Calculated properties

GeHg₂Se₄ (I-4) was studied in HSE06, where its calculated Eg equals 1.25 eV. Experiment gives GeHg2Se4 (I-4) a band gap of 1.17 eV (low-temperature tetragonal).
BeF₆ (I4/mmm) was studied in DD-r2SCANH, where its calculated Eg equals 9.63 eV.
Within r2SCAN, Au₂Pa (P6/mmm) is found to have a compression modulus of 138 GPa.
BaC₂ (Pa-3) was studied in PBE, where its calculated minimum vertical gap between the valence and conduction bands equals 3.42 eV.
AlHSiSr (P3m1) was studied in HSE06@PBE, where its calculated Eg equals 1.02 eV. Experimentally, it has a band gap of 0.63 eV (powder, optical absorption).
Within r2SCAN, Ba₂CoNpO₆ (Fm-3m) is found to have a density of 7.69 g/cm^3, an E_hull (compound itself excluded from the hull) of -27 meV/atom and an E_coh of 5.89 eV per atom.
AsSTi (Immm) was studied in PBE, where its density equals 5.06 g/cm^3, its E_hull (compound itself excluded from the hull) equals 75 meV/atom, its E_coh equals 4.73 eV per atom and its DOS at the Fermi level equals 0.16 per eV per atom.
KLiMg₃O₄ (Cm) was studied in r2SCAN, where its LTC in the direction of easiest heat flow at 300 K from the phonon Boltzmann equation at the r2SCAN level equals 7.54 W m-1 K-1, its phonon mean-free-path at a normalised accumulated thermal conductivity of 0.5 at 300 K (Peierls–Boltzmann equation, r²SCAN) equals 13.7 nm, its direction-averaged phonon thermal conductivity of the isotopically pure crystal at 300 K from the Boltzmann transport equation with r2SCAN equals 5.80 W m-1 K-1 and its r2SCAN BTE 4ph share of heat-carrying phonon scattering at T = 300 K equals 12 %.
Within r2SCAN+U, BrFeO (Pca2₁) is found to have a maximum magnetic moment on an individual atom of 3.71 μ_B, a μ_0M_s of 0.00 T and an energy gain of the FM state over the most stable alternative spin configuration of -189 meV per magnetic atom.
CuB9N9I (P3) was studied in HSE06, where its calculated minimum vertical gap between the valence and conduction bands equals 3.13 eV.
Within r2SCAN, Hf₂MgS₃ (R3m) is found to have an average volume per atom of 17.1 Å³ per atom.
Bi₆Li₅ (Immm) was studied in PBEsol with the coupling to phonons, where its Sommerfeld coefficient equals 16.09 mJ/(mol K²).